Computed values

Compound & Symmetry & System & experimental value & Method & Remark & Result \\
\hline
1L-MoSeTe/1L-BiClTe & - & - & - & r2SCAN+rVV10 & - & binding energy 13.98 meV/Å²; spacing 3.829 Å \\
Li₇NbO₆ & No. 146 & O vacancy (VO), 9b position, fractional coordinates 0.05, 0.68, 0.1 & - & r2SCAN with HSE06 band edges & The perfect crystal gains by a distortion that a defect or a carrier set off in another calculation, so it is probably unstable at 0 K, and these numbers are for the undistorted form & emission width at 300 K (hole capture at charge +1) 0.71 eV \\
Na₅Nd₄Si₄O₁₆F & No. 82 & Na vacancy (VNa), Wyckoff site 2a, x = 0, y = 0, z = 0 & - & r2SCAN with HSE06 band edges & further charges may be stable & emission width at 300 K (electron capture at charge 0) 0.75 eV \\
monoclinic Cu₂SiS₃ & - & (001) plane strained biaxially by +1.5% & unstrained Cu2SiS3 (Cc): band gap = 2.56 eV (powder) & HSE12 & - & calculated band gap 2.9 eV \\
ytterbium oxysulfide & No. 164 & at 300 kelvin & - & r²SCAN & - & median free path (heat carriers) 68 nm; median speed (heat carriers) 2.3 km/s; median lifetime (heat carriers) 29 ps \\
CuMn₅O₁₂ & No. 12 & - & - & r2SCAN+U+rVV10 & - & site moments (Cu) -0.33 μB \\
ZnS & P3m1 & Cl on S's site, site 1a at 0 0 0.34, in the growth that favours it most & - & r2SCAN with HSE06 band edges & - & formation energy with Fermi level at valence band top (charge +1) -1.44 eV; formation energy with Fermi level at valence band top (charge 0) 1.91 eV; formation energy with Fermi level at valence band top (charge -1) 5.27 eV \\
CuV₂Te₄ & No. 6 & - & - & r²SCAN & - & states at the Fermi level per eV per atom of its element (Cu 3d) 0.21; states at the Fermi level per eV per atom of its element (V 3d) 0.72; states at the Fermi level per eV per atom of its element (Te 5s) 0.008; states at the Fermi level per eV per atom of its element (Te 5p) 0.32 \\
AcHAt2 & R3m & - & - & r2SCAN shifted to the HSE06 gap with spin–orbit coupling & - & onset of direct absorption at 1 per μm 3.29 eV; calculated onset above band gap 0.12 eV; onset of direct absorption at 10 per μm 3.48 eV; direct absorption at 589 nm 0.00 per μm; efficiency of an ideal solar cell 0.5 μm thick by direct absorption 2.4 % \\
Y5RuCu4 & P4/mmm & - & - & r²SCAN & - & wavelength (dip in reflectance) 400 nm; reflectance (dip in reflectance) 31 % \\
garnet-type Ca₃Zn₃Te₂O₁₂ & - & Te-on-Zn antisite (TeZn) & - & r2SCAN with HSE06 band edges & further charges may be stable & transition level above valence band (+4/+2) 0.88 eV; transition level below conduction band (+4/+2) 3.35 eV; transition level above valence band (+2/+1) 2.96 eV; transition level below conduction band (+2/+1) 1.27 eV; transition level above valence band (+1/0) 3.45 eV; transition level below conduction band (+1/0) 0.78 eV \\
Y₂OS₂ & No. 14 & N atom occupying an O lattice site (NO), defect formation energy minimized over growth conditions & - & r2SCAN with HSE06 band edges & - & formation energy with Fermi level in mid gap 0.74 eV \\
CaAuAs & No. 194 & - & - & r²SCAN & - & mean Bader basin volume (Ca) 13.9 Å³; mean Bader basin volume (Au) 27.0 Å³; mean Bader basin volume (As) 26.2 Å³ \\
Co₃SnN & No. 227 & - & - & r²SCAN & - & colour CIELAB (L*) 77; colour CIELAB (a*) 1; colour CIELAB (b*) 1; colour CIELAB (C*) 2 \\
gallium selenide & No. 12 & - & - & r2SCAN+rVV10 & - & mean phonon frequency (Ga) 173 cm-1; mean phonon frequency (Se) 151 cm-1 \\
Sr₆As₃N & No. 14 & - & - & r2SCAN+rVV10 & - & bulk modulus 43 GPa \\
CrTi₃S₆ & No. 148 & - & - & r²SCAN & - & formation energy -1.5 eV per atom \\
Cr3Si & Pm-3n & Na substituting for Si, 1 in 8 & - & PBEsol & - & substitution energy 6.6 eV \\
Ca₂FeRh₂ & No. 71 & - & - & r²SCAN & - & field gradient Vzz (Rh) -8.66 ×10²¹ V/m²; field gradient's asymmetry (Rh) 0.50 \\
SrMgRhZn₂ & No. 123 & - & - & r²SCAN & - & shear modulus 17.7 GPa; Young's modulus 48.6 GPa; Poisson ratio 0.37; density 5.01 g/cm³; hydrostatic bulk modulus 61.9 GPa; universal anisotropy index 20 \\
Rb2FeP2O6 & C2/m & - & - & r2SCAN+U shifted to the HSE06 gap & - & onset of direct absorption at 1 per μm 4.82 eV; calculated onset above band gap 0.66 eV; onset of direct absorption at 10 per μm 5.70 eV; direct absorption at 589 nm 0.00 per μm; efficiency of an ideal solar cell 0.5 μm thick by direct absorption 0.0 % \\
Cs₂KHfOF₅ & No. 107 & - & - & r2SCAN with spin–orbit coupling & - & valence spin splitting 0.00 meV; conduction spin splitting 0.00 meV \\
NiRh₆Al₅ & No. 65 & - & - & r²SCAN & - & field gradient Vzz (Ni) -3.92 ×10²¹ V/m²; field gradient's asymmetry (Ni) 0.97; quadrupole coupling size (Ni) 15.3 MHz; highest NQR line (Ni) 8.79 MHz \\
RhSF & No. 156 & at 300 kelvin & - & r2SCAN+rVV10 & - & median speed (heat carriers along the worst direction) 1.3 km/s; median lifetime (heat carriers along the worst direction) 43 ps \\